DFT results

crystal  space group  case  method  result  experiment
orthorhombic SrO3  Aea2, no. 41  -  DFT (PBEsol)  compression modulus 63 GPa  -
rhombohedral Lu2O3  R-3c, no. 167  -  HSE06 hybrid DFT  theoretical E_gap 5.91 eV  Lu2O3 (Ia-3): band gap 5.79 eV (optical spectra)
tetragonal LiZnPO4  I-4, no. 82  -  r2SCAN meta-GGA  κl,avg (300 K) 10.67 W/(m K); κph(300 K) perpendicular to the c axis 9.640 W/(m K); c-axis κ_lat at room temperature 12.72 W/(m K); isotopically pure lattice thermal conductivity κ_pure at room temperature, averaged over x, y and z 10.92 W/(m K)  -
monoclinic ordered Si0.25Ge0.75C  Pm, no. 6  -  r2SCAN meta-GGA  density of states within about 0.4 eV of the Fermi energy 0.246 states/eV per atom; max. Γ phonon freq. (computed cell) 1331 1/cm  -
tetragonal SrPbMn2Cl8  I-4m2, no. 119  -  r2SCAN+U+rVV10  heat of formation -1.79 eV atom⁻¹  -
Zr2SnC MAX phase  -  -  r2SCAN meta-GGA  atomization energy per atom 6.43 eV atom⁻¹  -
PbSnO3/PbZrO3, (001) orientation, at the in-plane lattice constant of PbZrO3  -  -  a dielectric-dependent hybrid + spin-orbit coupling  valence band offset (PbSnO3 relative to PbZrO3) -0.354 eV; theoretical bandgap of PbSnO3 2.981 eV; theoretical bandgap of PbZrO3 3.495 eV  -
tetragonal Ba2TbNbO6  I4/m, no. 87  -  r2SCAN meta-GGA  mean atomic volume 15.2 Å³/atom  volume 15.19 Å³/atom (diffraction)
orthorhombic Sr3ZnSn2  Pnma, no. 62  -  r2SCAN meta-GGA  intraband plasma frequency 1.32 eV; Fermi velocity vF (rms) 2.43 ×10⁵ m/s; ρ0λ product 84.3 ×10⁻¹⁶ Ω m²; smallest intraband plasma frequency 0.51 eV; largest principal plasma frequency 2.16 eV; best-axis ρλ 36.2 ×10⁻¹⁶ Ω m²  -
chalcopyrite CdSiAs2  -  As 3d5/2 level  HSE06 hybrid DFT  core-level-to-VBM binding energy difference 40.03 eV  -
cubic Ra2NiNpO6  Fm-3m, no. 225  -  r2SCAN+U  convex hull distance ΔE_hull 0.0 meV per atom; crystal density 9.38 g/cm3; heat of formation with spin-orbit effects included -2.903 eV atom⁻¹  -
monoclinic PdTiTe4  P2/m, no. 10  -  r2SCAN+rVV10  G-modulus 13.0 GPa; modulus of elasticity in tension 34.9 GPa; Poisson's ratio ν 0.34; crystal density 6.89 g/cm3; bulk modulus B 33.4 GPa; universal anisotropy index A^U 3.6  -